* orthorhombic InN4Sc2Y in Cmmm, no. 65: r²SCAN formation energy from the elements -1.54 eV per atom
* C11H14O2S in P21: r2SCAN+rVV10 shifted to the HSE06 gap refractive index for 589 nm light polarised at an angle of 42° to the a-axis 1.65, b-axis refractive index at 589 nm 1.78, n(589 nm) at 41° from c 1.83
* (0001) hexagonal Bi3OSe3 surface in P63/m, no. 176, film thickness 12.1 Å: r2SCAN+rVV10 calculated electronic band gap 0.00 eV
* monoclinic BrCl4LiSn2 in C2/m, no. 12: HSE calculated lowest direct bandgap 3.42 eV, calculated E_gap with SO coupling 3.32 eV, calculated lowest direct energy gap with spin–orbit effects 3.32 eV
* orthorhombic GeSi in Pmma, no. 51: r²SCAN calculated lowest direct bandgap 0.80 eV
* monoclinic Ga4Si in C2/m, no. 12: r²SCAN density 5.17 g/cm^3, formation energy with respect to competing phases 66 meV atom⁻¹, cohesive energy 3.14 eV per atom, density of states at the Fermi energy 0.13 per eV per atom
* Sr2NiV11O22 in Pm: r2SCAN+U shifted to the HSE06 gap refractive index in the long-wavelength limit 2.70, electronic part of the relative permittivity (ε_el) 7.30, real part of the complex refractive index at 589 nm 2.83, Δn(λ → ∞) 0.244, optical birefringence at 589 nm 0.725, photon energy hν at the 1 per micron onset of direct absorption 1.49 eV
* Hf3N4 in C2/m: r²SCAN electron effective mass m* 0.60 m_e
* tetragonal S2SrY in P4/mmm, no. 123: r²SCAN ratio of absorption cross-section to particle volume for a small sphere suspended in water at wavelengths of 400 to 700 nm 15 μm²/μm³, ratio of absorption cross-section to particle volume for a small sphere suspended in water at wavelengths of 700 to 1350 nm 38 μm²/μm³
* triclinic In2Pd13 in P-1, no. 2: r²SCAN mean atoms-in-molecules (AIM) basin volume for Pd 15.7 Å^3, mean atoms-in-molecules (AIM) basin volume for In 14.3 Å^3
* (100) Rh2O3(II)-type Fe2O3 surface, top layer O, then Fe, from the bulk band edges: HSE VBM depth below vacuum 6.76 eV [expt.: Fe2O3 (hematite (alpha, corundum type), R-3c): surface ionisation energy 6.6 eV (film, photoelectron spectroscopy)]
* tetragonal Ni9SnZr2 in P4/mmm, no. 123: r²SCAN electric field gradient (EFG) V_zz at zirconium nuclei 0.94 ×10²¹ V/m², quadrupole asymmetry parameter for zirconium 0.00, absolute value of eQV_zz/h at the zirconium nucleus 3.98 MHz, highest pure quadrupole resonance frequency of zirconium 1.19 MHz, electric field gradient (EFG) V_zz at tin nuclei 0.82 ×10²¹ V/m², quadrupole asymmetry parameter for tin 0.00